Calculated properties

At the DFT-r2SCAN level, Co1 Pd5 Se1 (P4/mmm) shows a Fermi-level density of states of 0.38 per eV per atom.

According to DFT-r2SCAN, As1 O5 Sb1 (C2/c) has a highest LO frequency of the IR-active modes of 962 cm⁻¹.

At the DFT-r2SCAN level, In2 Pd9 Ti1 (P4/mmm) shows a volume-normalized absorption cross section of a small nanosphere in water (400–700 nm) of 12 μm²/μm³ and a volume-normalized absorption cross section of a small nanosphere in water (700–1350 nm) of 3.2 μm²/μm³.

According to r2SCAN+rVV10, Ce1 K1 S4 Si1 (P2<sub>1</sub>/m) has a S 3p orbital occupancy per atom of 4.7 and a S 3p-band center vs. VBM (occupied states) of -3.29 eV.

According to HSE06 + spin-orbit coupling, conduction electrons in ordered Mg<sub>0.5</sub>Cd<sub>0.5</sub>Te (P3m1) has a Seebeck coefficient α for a doping density of 1e+18/cm³ at 600 K of -338 μV/K, a Seebeck coefficient α for a doping density of 1e+19/cm³ at 600 K of -157 μV/K and a Seebeck coefficient α for a doping density of 1e+20/cm³ at 600 K of -48 μV/K.

According to DFT-r2SCAN, InGa5N4 (P3m1) has a ΔH<sub>f</sub> of -0.50 eV atom⁻¹.

At the DFT-r2SCAN level, Ge1 Y2 (I4/mcm) shows a ΔH<sub>f</sub> of -0.69 eV atom⁻¹.

At the DFT-r2SCAN level, La1 O2 S1 Sc1 (P4mm) shows an O 2p orbital occupancy per atom of 4.9, an O 2p-band center vs. VBM (occupied states) of -2.46 eV, a S 3p orbital occupancy per atom of 4.8 and a S 3p-band center vs. VBM (occupied states) of -1.15 eV.

At the DFT-r2SCAN level, Nb6 Ni1 V1 (I4/mmm) shows a principal component of the electric field gradient at the vanadium site of -5.84 ×10²¹ V/m², a quadrupole asymmetry parameter for vanadium of 0.03, a V quadrupolar coupling magnitude of 7.35 MHz, a maximum vanadium nuclear quadrupole resonance (NQR) frequency of 1.57 MHz, a principal component of the electric field gradient at the nickel site of -1.58 ×10²¹ V/m² and a quadrupole asymmetry parameter for nickel of 0.03.

According to DFT-r2SCAN, Mg4Zn2Al (R-3m) has a Bader partial charge averaged over Mg sites of 1.45 e, a Bader partial charge averaged over Zn sites of -2.25 e and a Bader partial charge averaged over Al sites of -1.30 e.

In experiments on GaAs (F-43m), the thermal conductivity is 0.46 W/(cm K), or 46 W/(m K) (high resistivity) and the thermal conductivity is 46 W/(m K) (typical value). At the DFT-r2SCAN level, wurtzite gallium arsenide (at 300 kelvin) shows a lattice contribution to the thermal conductivity parallel to a of 39 W m-1 K-1, a b-axis lattice thermal conductivity of 39 W m-1 K-1 and a phonon thermal conductivity parallel to c of 37 W m-1 K-1.

At the DFT-r2SCAN level, Au1 Ba6 Sr2 (Fm-3m) shows a minimum barium–gold bond distance d<sub>min</sub> of 3.23 Å and a minimum barium–strontium bond distance d<sub>min</sub> of 4.57 Å.

According to DFT-r2SCAN, Au1 C1 Fe1 La2 (P4/mmm) has a maximum integrated spin magnetization within an atomic sphere of 2.11 μB.

According to r2SCAN+rVV10 with HSE06 band edges, Li<sub>Cd</sub> in Cd2 Mg1 Te4 Zn1 (I-4) (2c position, (x, y, z) = (0, 0.5, 0.25), growth chemical potentials minimizing the defect's E<sub>form</sub>) has a formation energy at the VBM for charge state +1 of 1.35 eV, a formation energy at the VBM for charge state 0 of 1.09 eV and a formation energy at the VBM for charge state -1 of 1.19 eV.

At the DFT-HSE06 level, N in place of Si at the interface of C54-TiSi2(311) on Si(111) (1.3×10¹⁴ per cm²) (remark: another sort of site lies lower; the contact is strongly strained; an idealized interface; the same calculation in r2SCAN failed its lab check) shows a segregation energy E<sub>seg</sub> referenced to C54-TiSi<sub>2</sub> bulk (negative = favors interface) of -2.27 eV.

At the r2SCAN+rVV10 with HSE06 band edges level, F<sub>Te</sub> in Be1 Cd3 Te4 (P-43m) (growth conditions most conducive to defect formation) shows a formation energy at the VBM for charge state +1 of 1.24 eV, a formation energy at the VBM for charge state 0 of 2.57 eV, a formation energy at the VBM for charge state -1 of 3.00 eV and a formation energy at the VBM for charge state -2 of 5.40 eV.

At the DFT-r2SCAN level, Mo1 Nb2 Ti1(110) surface (Fm-3m) (film 4.5 angstroms in thickness) shows a surface energy σ of 2.25 J m⁻².

According to r2SCAN+rVV10 with HSE06 band edges, Va<sub>Nb</sub> in Cl3 Nb1 Se1 (P2/c) (growth conditions most conducive to defect formation) has a formation energy (E<sub>F</sub> = E<sub>g</sub>/2) of 1.73 eV.

At the G0W0 from r2SCAN level, B4 magnesium sulfide shows a calculated lowest direct G₀W₀ quasiparticle gap including SOC of 5.60 eV and a calculated G0W0+SOC direct–fundamental gap difference of 0.00 eV.

According to r2SCAN+rVV10, Ag1 Cd1 In1 Se3 (Cm) has a C<sub>46</sub> of -5.0 GPa.

According to r2SCAN+rVV10 shifted to the HSE06 gap, Cl4 O1 Os1 Rb1 (C2/m) has a long-wavelength limit of the optical refractive index n<sub>∞</sub> of 2.53, an ion-clamped dielectric constant of 6.38, a long-wavelength Δn of 1.013, a 589 nm birefringence of 3.640 and an absorption threshold for vertical transitions at α = 1 μm⁻¹ of 1.51 eV.

According to r2SCAN+rVV10, amorphous Ag20Te56Se24 (remark: a learned potential made the glass) has a volumetric mass density of 6.304 g/cm³, a Young's modulus of 26.311 GPa, a mean coordination of 3.390, a mean bond distance of 2.797 Å and a formation energy E<sub>f</sub> of 0.055 eV atom⁻¹.

At the vdW-DF-C09 level, molybdenum trioxide-II (+3% [100]/[010] shear strain) (remark: doubtful) shows a conduction-band effective mass of 0.94 m_0.

At the DFT-r2SCAN level, Al2 Ca3 N4 (P2<sub>1</sub>2<sub>1</sub>2<sub>1</sub>) shows an incompressibility of 117 GPa.

Experiment gives TiAl (Pmma) b = 2.8, c = 4.9 Å (selected-area electron diffraction, on the paper's own axes). Experiment gives TiAl (P4/mmm) a density of 3.91 g/cm³. At the DFT-r2SCAN level, TiAl (Pmma) shows a unit cell dimension a of 4.610 Å, a lattice constant b of 2.854 Å, a c of 4.868 Å, a ρ<sub>calc</sub> of 3.881 g/cm³ and an avg. NN distance r<sub>NN</sub> of 2.797 Å.

At the PET-MAD-S 1.6 (machine-learned potential) level, TiO (P-62m) (-2.4% biaxial strain in the (10-10) plane, other dimensions held) shows a lowest Γ-point phonon frequency excluding acoustic modes (imaginary reported as negative) of 282.6 cm⁻¹.

According to PBEsol+D3(BJ), Bi1 Lu1 O3 (R3c) has a G<sub>VRH</sub> of 46.46 GPa, a Hill Young's modulus E<sub>H</sub> of 123.9 GPa, a C<sub>11</sub> of 230.8 GPa, a C<sub>12</sub> of 139.7 GPa, a C<sub>13</sub> of 84.14 GPa and a C<sub>33</sub> of 127.2 GPa.

According to DFT-r2SCAN, Ta1 Ti4 W5 (P4/mmm) has a ρ<sub>calc</sub> of 13.35 g/cm³, an avg. NN distance r<sub>NN</sub> of 2.747 Å, a unit cell dimension a of 3.193 Å, a c of 15.76 Å and a mean distance d<sub>avg</sub> of the 8 nearest atoms from the Ti site of 2.748 Å.

At the DFT (LDA) level, N3 V1 Zr2 (Immm) (uniaxial strain ∥ [100]: -0.5%) shows a near-Fermi-level density of states (DOS, window half-width ≈ 0.2 eV) of 0.519 states/eV per atom, a spin polarization P close to the Fermi level of 26.20 % and a maximum spin magnetic moment on a single atom of 1.193 μB.

According to r2SCAN+rVV10 with HSE06 band edges, interstitial H in WO2Cl2 (Pmc21) (remark: further charges may be stable) has an emission FWHM at 300 K for hole capture in charge state 0 of 0.42 eV.

As measured, Ca2ZnGe2O7 (P-421m) has a volume of 13.66 Å³/atom (diffraction). According to DFT-r2SCAN, melilite-type Ca<sub>2</sub>ZnGe<sub>2</sub>O<sub>7</sub> has an average volume per atom of 13.6 A^3/atom.

According to r2SCAN+rVV10 and r2SCAN, Ag1 Nb1 Rb2 Se4 (Fddd) has a Fröhlich α (holes) of 3.03, a polaron binding energy E<sub>p</sub> (holes) of 43 meV, a polaron effective mass m<sub>p</sub>* (holes) of 2.6 m_0 and an average energy of the polar longitudinal-optic modes of 14 meV.